Q: What does DFT-PBEsol give for the (0 0 1) surface plane of TaTi2O6 (P42/mnm) (17.9 Å thick film)?
A: The surface electron affinity is 3.68 eV.

Q: What does DFT-r2SCAN give for Ca3Ir4Si4 (I-43m)?
A: The states at the Fermi level per eV per atom of its element (Ca 3d) is 0.32, the states at the Fermi level per eV per atom of its element (Ir 5d) is 0.43 and the states at the Fermi level per eV per atom of its element (Si 3p) is 0.32.

Q: What does DFT-r2SCAN give for Ti2VRh5 (Pbam)?
A: The shear modulus is 78.1 GPa, the Young's modulus is 211 GPa, the Poisson ratio is 0.35, the density is 9.75 g/cm³, the hydrostatic bulk modulus is 236 GPa and the universal anisotropy index is 0.55.

Q: What does r2SCAN+rVV10 give for cubic sodium selenoantimonate (I-43m)?
A: The calculated least direct gap is 1.37 eV and the calculated band gap with spin-orbit coupling is 1.32 eV.

Q: What does r2SCAN+rVV10 give for CoVSe4 (Cm)?
A: The permittivity at 633 nm (ε1) is 11 and the permittivity at 633 nm (ε2) is 16.

Experiment gives C5H4N2O5Pb (P21/c) a volume of 10.29 Å³/atom (273 K, diffraction).
Task: estimate the r2SCAN+rVV10 result for C5H4N2O5Pb (P21/c).
Answer: volume 10.0 Å³/atom

Task: estimate the DFT-r2SCAN result for Ba2AgSn7 (P-4m2).
Answer: plasma frequency 4.53 eV, rms Fermi velocity 8.32 ×10⁵ m/s, resistivity times mean free path 22.7 ×10⁻¹⁶ Ω m², lowest plasma frequency 1.01 eV, highest plasma frequency 5.50 eV and resistivity times mean free path along best axis 15.8 ×10⁻¹⁶ Ω m²

Q: What does r2SCAN+U give for Cs2CaV2O7 (P21/c)?
A: The shear modulus is 20 GPa and the Young's modulus is 50 GPa.